How well do first-principles methods describe grossite (CaAl4O7)?

### Volume
| source | value | notes |
|---|---|---|
| MACE-MPA-0 (a learned potential that was trained on PBE), at its own relaxed structure and not DFT's | 12.83 Å³/atom | calculated |
| PBEsol | 12.44 Å³/atom | calculated |
| vdW-DF-cx | 12.52 Å³/atom | calculated |
| PBE0 | 12.43 Å³/atom | calculated |
| AM05 | 12.52 Å³/atom | calculated |
| PBE | 12.77 Å³/atom | calculated |
| LDA | 12.05 Å³/atom | calculated |
| BLYP | 13 Å³/atom | calculated |
| revPBE | 13.05 Å³/atom | calculated |
| r²SCAN | 12.42 Å³/atom | calculated |
| BEEF-vdW | 12.86 Å³/atom | calculated |
| RPBE | 13.14 Å³/atom | calculated |
| r²SCAN+D4 | 12.32 Å³/atom | calculated |
| HSE06 | 12.44 Å³/atom | calculated |
| expt. | 12.40 Å³/atom | diffraction |
| expt. | 12.43 Å³/atom | diffraction |
| expt. | 12.32 Å³/atom | diffraction |

### Static dielectric constant
| source | value | notes |
|---|---|---|
| r²SCAN | 8.66 | calculated |
| r²SCAN+D4 | 8.689 | calculated |
| r²SCAN0 | 8.4 | calculated |
| PBEsol | 14.11 | calculated |
| expt. | 8.45 | powder, microwave dielectric measurement |

### Heat capacity at 300 K
| source | value | notes |
|---|---|---|
| first-order quasi-harmonic phonons in HSE06 (with r²SCAN's k-mesh correction) | 199.2 J/(K mol CaAl4O7) | calculated |
| r²SCAN, quasi-harmonic to first order, at constant pressure, with the electrons' part, if any | 199.2 J/(K mol CaAl4O7) | calculated |
| a learned potential, quasi-harmonic to first order, at constant pressure, on a structure that the potential relaxed and DFT didn't | 198 J/(K mol CaAl4O7) | calculated |
| expt. | 198.2 J/(mol K) | heat capacity, 298 K |
| expt. | 194 J/(mol K) | heat capacity, powder, 298 K, adiabatic calorimetry |
| expt. | 48 cal/(mol K) | heat capacity, 298 K |

### Thermal expansion at 300 K
| source | value | notes |
|---|---|---|
| r²SCAN, quasi-harmonic to first order | 2.5 10⁻⁶/K | calculated |
| a learned potential, quasi-harmonic to first order, on a structure that the potential relaxed and DFT didn't | 2.4 10⁻⁶/K | calculated |
| first-order quasi-harmonic phonons in HSE06 (with r²SCAN's k-mesh correction) | 2.8 10⁻⁶/K | calculated |
| fully quasi-harmonic phonons in HSE06 (with r²SCAN's k-mesh correction) | 2.8 10⁻⁶/K | calculated |
| r²SCAN | 2.5 10⁻⁶/K | calculated |
| expt. | 5 10⁻⁶/K | 273 to 1123 K |

### Poisson's ratio
| source | value | notes |
|---|---|---|
| r²SCAN | 0.3 | calculated |
| expt. | 0.25 | monoclinic |

### Density
| source | value | notes |
|---|---|---|
| HSE06 | 2.89 g/cm³ | calculated |
| PBE | 2.816 g/cm³ | calculated |
| r²SCAN0 | 2.94 g/cm³ | calculated |
| PBEsol | 2.89 g/cm³ | calculated |
| r²SCAN+rVV10 | 2.92 g/cm³ | calculated |
| r²SCAN | 2.9 g/cm³ | calculated |
| expt. | 2.91 g/cm³ | 293 K |